Within r2SCAN, Sc5Ni2PtIn2 (space group P4/mbm) is found to have a resistivity times mean free path along worst axis of 21.8 ×10⁻¹⁶ Ω m².
The (110) surface of Ni5O4(AsO4)2 (space group C2/m) (ending in half a plane of Ni over O) was studied in r2SCAN, where its work function equals 6.38 eV.
tetragonal PdPtSe₂ (space group P-4m2) was studied in r2SCAN, where its formation energy equals -0.37 eV/atom.
Within r2SCAN, S 2p core electrons in 1T-titanium disulphide (reference: 2H-TaS2, in space group 194) is found to have a binding energy from the valence band top of 160.73 eV, a binding energy shift of -0.08 eV, an initial state part of the shift of -0.15 eV and a screening part of the shift of 0.07 eV.
Within r²SCAN with HSE06 band edges, La5Si3 on SiGe(001) is found to have an electron barrier of 0.41 eV and a hole barrier of 0.62 eV.
Within MACE-MPA-0 (machine-learned potential), monoclinic K₃RbCu₂Sb₂ (space group Pm) (remark: without LO-TO splitting) is found to have a highest zone-center phonon frequency of 238 cm-1.
a (1-10)-oriented triclinic C₂₀H₂₆O₁₆Zn₂ surface (space group P-1) (CH₂O (out of CH₃O₂) termination above C₂H₂, from the bulk band edges) was studied in HSE06, where its surface electron affinity equals 2.86 eV.
Within r2SCAN, tetragonal Y₃Mg₂Zn (space group P4/mmm) is found to have a unscreened plasma energy of free electrons of 3.07 eV, a least unscreened plasma energy over polarisations of 2.99 eV, a lowest plasmon of 11.84 eV, a plasmonic quality −ε1/ε2 at 633 nm of 0.15, a sunlight absorbed by an opaque piece of 44 % and a daylight through a 10 nm film of 29 %.
La2ZnTi3O10 (space group I-4m2) was studied in r2SCAN, where its volume equals 12.3 Å³/atom.
cubic scandium(III) fluoride was studied in LDA, where its elastic constant C33 equals 281 GPa, its elastic constant C44 equals 17.9 GPa and its elastic constant C66 equals 17.9 GPa.
c-boron nitride was studied in r2SCAN, where its electronic permittivity by r2SCAN equals 4.45. In experiments on BN (F-43m), the electronic permittivity is 4.5.
Within r2SCAN, tetragonal HfZr₁₂In₃ (space group P4/mmm) is found to have a permittivity at 633 nm (ε1) of -4.1 and a permittivity at 633 nm (ε2) of 22.
A self-localized hole in monoclinic Ca₂P₂S₆ (space group P2₁/c) was studied in r2SCAN, where its trapping energy equals 0.23 eV, its level above valence band equals 0.81 eV and its distortion energy equals 0.58 eV.
Within LDA, tetragonal Zr₂FeNi₉ (space group P4/mmm) is found to have a density of states within about 0.4 eV of the Fermi level of 0.548 states/eV per atom, a spin polarisation near the Fermi level of -21.50 % and a largest spin moment on one atom of 3.023 μB.
Within PBEsol, orthorhombic W₂PtIr (space group Amm2) is found to have a density of states within about 0.2 eV of the Fermi level of 0.750 states/eV per atom, a shear modulus (Hill average) of 157.2 GPa, a Young's modulus (Hill average) of 408.2 GPa, a Poisson's ratio (Hill average) of 0.299, a longitudinal speed of sound in a polycrystal of 5.110 km/s and a transverse speed of sound in a polycrystal of 2.738 km/s.
Within r²SCAN with HSE06 band edges, interstitial O in In3GaO6 (space group R-3) is found to have a transition level above valence band (+1/0) of 1.07 eV, a transition level below conduction band (+1/0) of 1.92 eV, a transition level above valence band (0/-2) of 2.89 eV and a transition level below conduction band (0/-2) of 0.11 eV.
Within r²SCAN+U, rhombohedral RbIn₂PuI₆ (space group R3) is found to have an energy above hull of 34 meV/atom and a density of 4.44 g/cm³.
Within RPBE, rhombohedral K₃B₆O₁₀Br (space group R3m) is found to have a formation energy of -2.23 eV/atom.
Within r²SCAN+U, monoclinic V₂P₅O₁₆ (space group P2/c) is found to have a log moment slope with log volume of 0.14 and a hydrostatic bulk modulus of 43.3 GPa.
Within r²SCAN+rVV10, triclinic C₁₄H₁₄B₂N₂O₁₂Pt (space group P-1) is found to have an electron mass (along a) of 3.2 m_e and an electron mass (at 18° from [111]) of 18 m_e.
Within PET-OMat-S (machine-learned potential), orthorhombic BaGdGe₂ (space group Cmcm) is found to have a volume of 28.9 Å³/atom.
tetragonal ZrIr₂ (space group I4₁/amd) was studied in r2SCAN, where its formation energy equals -0.86 eV/atom.
monoclinic Ba₂Ir₂BSn₂ (space group C2/m) was studied in PBEsol, where its density of states within about 0.4 eV of the Fermi level equals 0.433 states/eV per atom.
Within r²SCAN with HSE06 band edges, Au₃Cu in contact with ZnO(10-10) (remark: this method failed its lab check) is found to have an electron barrier of 0.59 eV and a hole barrier of 1.91 eV.
Within PBEsol, triclinic In₂GaBNP₃ (space group P1) (ε_biax = -1% in the (010) plane) (remark: doubtful: the gap is so narrow that the bands may be inverted) is found to have a mean electron effective mass of 0.27 m_e.
Within r2SCAN, tetragonal Ba₅Si₂Te (space group I4/mcm) is found to have a bulk modulus of 25 GPa.
Within PBEsol, tetragonal CuSc₄AlTe₈ (space group P-42m) is found to have a mean electron effective mass of 0.52 m_e.
tetragonal YNbRu₂ (space group P4/mmm) was studied in r2SCAN, where its bulk modulus equals 167 GPa.
a (010)-oriented monoclinic CdZnTe₂ surface (space group Cm) (CdZnTe₂ termination above CdZnTe₂, from the bulk band edges) was studied in r²SCAN+rVV10, where its surface electron affinity equals 4.01 eV.
Within mBJ, orthorhombic GaAlB₂N₄ (space group Amm2) (ε_biax = +0.8% in the (001) plane) is found to have a calculated band gap of 4.39 eV.
Within r2SCAN, the Mössbauer hyperfine parameters of 193Ir in monoclinic ZrIrZn₁₁ (space group C2/m) is found to have an isomer shift against Ir metal (Ir) of -0.46 mm/s.
Within r2SCAN, tetragonal BaPdIn₂Sn (space group I4mm) is found to have a width of hyperbolic range of 0.00 eV and a mean interband ε2 from 800 to 2500 nm of 19.